Computed values

With DFT (r2SCAN), we obtain for Mg3Ga2Se6 (R3) a bulk modulus B of 36 GPa.

With optB86b-vdW, Reuss's bound, as under hydrostatic pressure, we obtain for 1T-VSe2 (P-3m1) a bulk modulus B of 35 GPa. In the lab, it shows a bulk modulus of 46.5 GPa (1T trigonal, 300 K, high-pressure powder x-ray diffraction).

With r2SCAN+rVV10, we obtain for orthorhombic SrPbO3 (Pnma) a bulk modulus B of 129 GPa.

With DFT (r2SCAN), we obtain for Zr2NiAl3 (R-3m) a bulk modulus B of 131 GPa.

With LDA, Reuss's bound, as under hydrostatic pressure, we obtain for α-AgGaO2 (R-3m) a bulk modulus B of 169 GPa. Experimentally, it has a bulk modulus of 172 GPa (delafossite, powder, high-pressure X-ray diffraction).

With r2SCAN+U, we obtain for MgMnF5 (P-1) a bulk modulus B of 61 GPa.

Calculations on Ba2InGe3 (Cm) with DFT (r2SCAN) yield a bulk modulus B of 43 GPa.

With DFT (r2SCAN), we obtain for Zr3MnRu4 (P4/mmm) a bulk modulus B of 188 GPa.

Calculations on MgSnPAs (I212121) with PET-MAD-S 1.6 (machine-learned potential) yield a bulk modulus B of 55 GPa.

Calculations on Ho3Rh3Ga8 (Immm) with DFT (r2SCAN) yield a bulk modulus B of 107 GPa.

Calculations on Ba2ZnIn3 (Cm) with DFT (r2SCAN) yield a bulk modulus B of 34 GPa.

Calculations on scheelite-type CaMoO4 (I41/a) with rVV10 yield a bulk modulus B of 84 GPa. As measured, it has a bulk modulus of 83 GPa.